Within rigid-ion Morse (force field), zinc metagermanate ilmenite is found to have a Voigt–Reuss–Hill shear modulus of 88.42 GPa, a polycrystalline Young's modulus (Hill) of 229.9 GPa, an elastic modulus C11 of 388.3 GPa, an elastic modulus C12 of 150.3 GPa, an elastic modulus C13 of 88.70 GPa and an elastic modulus C33 of 317.1 GPa.
orthorhombic Ta2SiGe [Amm2, no. 38] was studied in PET-OMAD-S (machine-learned potential), where its Voigt–Reuss–Hill shear modulus equals 76.71 GPa, its polycrystalline Young's modulus (Hill) equals 202.1 GPa, its Poisson's ratio from the Hill-averaged bulk and shear moduli equals 0.317, its longitudinal acoustic velocity (polycrystalline average) equals 4.830 km/s, its transverse sound velocity vt of the polycrystalline aggregate equals 2.499 km/s and its Debye temperature derived from elastic moduli equals 333.1 K.
Within PET-OMat-S (machine-learned potential), monoclinic intermetallic MoNi [P2_1/m, no. 11] is found to have a Voigt–Reuss–Hill shear modulus of 81.05 GPa, a polycrystalline Young's modulus (Hill) of 218.1 GPa, a Poisson's ratio from the Hill-averaged bulk and shear moduli of 0.345, a longitudinal acoustic velocity (polycrystalline average) of 5.920 km/s, a transverse sound velocity vt of the polycrystalline aggregate of 2.877 km/s and a Debye temperature derived from elastic moduli of 408.1 K.
trigonal intermetallic Ta2Ru7Co [P3m1, no. 156] was studied in PET-OMat-S (machine-learned potential), where its Voigt–Reuss–Hill shear modulus equals 80.14 GPa, its polycrystalline Young's modulus (Hill) equals 216.9 GPa, its elastic modulus C11 equals 389.1 GPa, its elastic modulus C12 equals 188.5 GPa, its elastic modulus C13 equals 155.5 GPa and its elastic modulus C33 equals 438.4 GPa.
orthorhombic Cd4SSeTe2 [Amm2, no. 38] was studied in Stillinger-Weber (force field), where its Voigt–Reuss–Hill shear modulus equals 25.36 GPa, its polycrystalline Young's modulus (Hill) equals 64.74 GPa, its highest Γ-point phonon frequency of the simulation cell equals 347.7 cm⁻¹, its Poisson's ratio from the Hill-averaged bulk and shear moduli equals 0.276, its longitudinal acoustic velocity (polycrystalline average) equals 3.809 km/s and its transverse sound velocity vt of the polycrystalline aggregate equals 2.117 km/s.
CuBrCl [P21/m] was studied in HSE06+D3(BJ) (remark: doubtful), where its Voigt–Reuss–Hill shear modulus equals 12.04 GPa, its polycrystalline Young's modulus (Hill) equals 30.50 GPa, its highest spin magnetic moment among all atomic sites equals 0.599 μ_B and its Poisson's ratio from the Hill-averaged bulk and shear moduli equals 0.267.
rhombohedral silver lithium iodide Ag4LiI5 [R-3m, no. 166] was studied in MACE-MPA-0 (machine-learned potential), where its Voigt–Reuss–Hill shear modulus equals 9.96 GPa, its polycrystalline Young's modulus (Hill) equals 26.83 GPa, its elastic modulus C11 equals 42.72 GPa, its elastic modulus C12 equals 22.70 GPa, its elastic modulus C13 equals 22.39 GPa and its elastic modulus C33 equals 43.13 GPa.
tetragonal scandium aluminum nitride Sc6AlN7 [I4/mmm, no. 139] was studied in PET-OMAD-S (machine-learned potential), where its Voigt–Reuss–Hill shear modulus equals 164.4 GPa, its polycrystalline Young's modulus (Hill) equals 385.0 GPa, its elastic modulus C11 equals 416.9 GPa, its elastic modulus C12 equals 67.56 GPa, its elastic modulus C13 equals 95.73 GPa and its elastic modulus C33 equals 402.4 GPa.
Cd2PAt [I-42d] was studied in PET-MAD-S 1.6+D3(BJ) (machine-learned potential), where its Voigt–Reuss–Hill shear modulus equals 10.29 GPa, its polycrystalline Young's modulus (Hill) equals 28.16 GPa, its elastic modulus C11 equals 42.62 GPa, its elastic modulus C12 equals 30.80 GPa, its elastic modulus C13 equals 31.94 GPa and its elastic modulus C33 equals 48.69 GPa.
TaNb7N4 [P3m1] was studied in MACE-MPA-0 (machine-learned potential), where its Voigt–Reuss–Hill shear modulus equals 66.95 GPa, its polycrystalline Young's modulus (Hill) equals 184.1 GPa, its elastic modulus C11 equals 385.8 GPa, its elastic modulus C12 equals 152.4 GPa, its elastic modulus C13 equals 189.6 GPa and its elastic modulus C33 equals 380.9 GPa.
Within MACE-MPA-0 (machine-learned potential), TaMoCo2 [P21/m] is found to have a Voigt–Reuss–Hill shear modulus of 72.55 GPa, a polycrystalline Young's modulus (Hill) of 197.7 GPa, a Poisson's ratio from the Hill-averaged bulk and shear moduli of 0.362, a longitudinal acoustic velocity (polycrystalline average) of 5.250 km/s, a transverse sound velocity vt of the polycrystalline aggregate of 2.439 km/s and a Debye temperature derived from elastic moduli of 344.0 K.
tetragonal yttrium lutetium lanthanum oxide YLuLa6O2 [P4/mmm, no. 123] (1 + 1 superlattice) was studied in SevenNet-l3i5 (machine-learned potential), where its Voigt–Reuss–Hill shear modulus equals 16.15 GPa, its polycrystalline Young's modulus (Hill) equals 44.06 GPa, its Poisson's ratio from the Hill-averaged bulk and shear moduli equals 0.364, its longitudinal acoustic velocity (polycrystalline average) equals 3.345 km/s, its transverse sound velocity vt of the polycrystalline aggregate equals 1.547 km/s and its Debye temperature derived from elastic moduli equals 171.3 K.
orthorhombic Mo2AsN [Pmm2, no. 25] was studied in MACE-MPA-0 (machine-learned potential), where its Voigt–Reuss–Hill shear modulus equals 52.50 GPa, its polycrystalline Young's modulus (Hill) equals 146.1 GPa, its Poisson's ratio from the Hill-averaged bulk and shear moduli equals 0.391, its longitudinal acoustic velocity (polycrystalline average) equals 5.755 km/s, its transverse sound velocity vt of the polycrystalline aggregate equals 2.433 km/s and its Debye temperature derived from elastic moduli equals 347.0 K.
Within PET-MAD-S 1.6 (machine-learned potential), orthorhombic intermetallic RuCu3 [Cmmm, no. 65] is found to have a Voigt–Reuss–Hill shear modulus of 70.88 GPa, a polycrystalline Young's modulus (Hill) of 186.3 GPa, a Poisson's ratio from the Hill-averaged bulk and shear moduli of 0.314, a longitudinal acoustic velocity (polycrystalline average) of 5.137 km/s, a transverse sound velocity vt of the polycrystalline aggregate of 2.674 km/s and a Debye temperature derived from elastic moduli of 386.8 K.
Within PET-OMat-S (machine-learned potential), Ti6VCrMn8 [I4/mmm] is found to have a Voigt–Reuss–Hill shear modulus of 69.08 GPa, a polycrystalline Young's modulus (Hill) of 180.9 GPa, an elastic modulus C11 of 249.0 GPa, an elastic modulus C12 of 144.4 GPa, an elastic modulus C13 of 85.05 GPa and an elastic modulus C33 of 297.3 GPa.
Li2SrCrO4 [I-42m] was studied in HSE, where its Voigt–Reuss–Hill shear modulus equals 42.90 GPa, its polycrystalline Young's modulus (Hill) equals 110.7 GPa, its elastic modulus C11 equals 180.8 GPa, its elastic modulus C12 equals 59.46 GPa, its elastic modulus C13 equals 56.40 GPa and its elastic modulus C33 equals 109.5 GPa.
Within PET-OMat-S (machine-learned potential), monoclinic intermetallic ZrTiNb4Mo6 [C2/m, no. 12] is found to have a Voigt–Reuss–Hill shear modulus of 32.15 GPa, a polycrystalline Young's modulus (Hill) of 91.24 GPa, a Poisson's ratio from the Hill-averaged bulk and shear moduli of 0.419, a longitudinal acoustic velocity (polycrystalline average) of 5.109 km/s, a transverse sound velocity vt of the polycrystalline aggregate of 1.908 km/s and a Debye temperature derived from elastic moduli of 250.6 K.
orthorhombic cesium gold iodide Cs3Au2I [Immm, no. 71] was studied in PET-OMat-S (machine-learned potential), where its Voigt–Reuss–Hill shear modulus equals 4.07 GPa, its polycrystalline Young's modulus (Hill) equals 10.24 GPa, its Poisson's ratio from the Hill-averaged bulk and shear moduli equals 0.258, its longitudinal acoustic velocity (polycrystalline average) equals 1.641 km/s, its transverse sound velocity vt of the polycrystalline aggregate equals 0.937 km/s and its Debye temperature derived from elastic moduli equals 81.58 K.
trigonal Pb3Sn3S2Se4 [P-3m1, no. 164] was studied in SG4, where its Voigt–Reuss–Hill shear modulus equals 31.13 GPa, its polycrystalline Young's modulus (Hill) equals 79.13 GPa, its elastic modulus C11 equals 97.54 GPa, its elastic modulus C12 equals 29.02 GPa, its elastic modulus C13 equals 46.15 GPa and its elastic modulus C33 equals 81.06 GPa.
Within MACE-MPA-0 (machine-learned potential), ZrCo3Ge2Si2 [Pm] is found to have a Voigt–Reuss–Hill shear modulus of 53.93 GPa, a polycrystalline Young's modulus (Hill) of 142.6 GPa, a Poisson's ratio from the Hill-averaged bulk and shear moduli of 0.322, a longitudinal acoustic velocity (polycrystalline average) of 5.420 km/s, a transverse sound velocity vt of the polycrystalline aggregate of 2.775 km/s and a Debye temperature derived from elastic moduli of 384.8 K.
Within PET-OMAD-S (machine-learned potential), PtCu [Pmmn] is found to have a Voigt–Reuss–Hill shear modulus of 61.54 GPa, a polycrystalline Young's modulus (Hill) of 167.7 GPa, a Poisson's ratio from the Hill-averaged bulk and shear moduli of 0.363, a longitudinal acoustic velocity (polycrystalline average) of 4.237 km/s, a transverse sound velocity vt of the polycrystalline aggregate of 1.965 km/s and a Debye temperature derived from elastic moduli of 276.9 K. As measured, PtCu (R-3m) has a Debye temperature of 313.6 K (calorimetric, specific heat below 30 K).
Within PET-OMat-S (machine-learned potential), rhombohedral Ga4NAs2Sb [R3m, no. 160] is found to have a Voigt–Reuss–Hill shear modulus of 20.87 GPa, a polycrystalline Young's modulus (Hill) of 56.05 GPa, an elastic modulus C11 of 79.82 GPa, an elastic modulus C12 of 57.90 GPa, an elastic modulus C13 of 33.93 GPa and an elastic modulus C33 of 126.2 GPa.
trigonal HgCd5S2Te4 [P3m1, no. 156] was studied in PET-OMat-S (machine-learned potential), where its Voigt–Reuss–Hill shear modulus equals 13.58 GPa, its polycrystalline Young's modulus (Hill) equals 36.46 GPa, its elastic modulus C11 equals 57.03 GPa, its elastic modulus C12 equals 31.23 GPa, its elastic modulus C13 equals 25.84 GPa and its elastic modulus C33 equals 66.31 GPa.
Within PET-OMAD-S (machine-learned potential), trigonal Tl2S (thallium(I) sulfide) [P-3m1, no. 164] is found to have a Voigt–Reuss–Hill shear modulus of 7.79 GPa, a polycrystalline Young's modulus (Hill) of 20.72 GPa, an elastic modulus C11 of 35.10 GPa, an elastic modulus C12 of 12.90 GPa, an elastic modulus C13 of 18.27 GPa and an elastic modulus C33 of 20.16 GPa.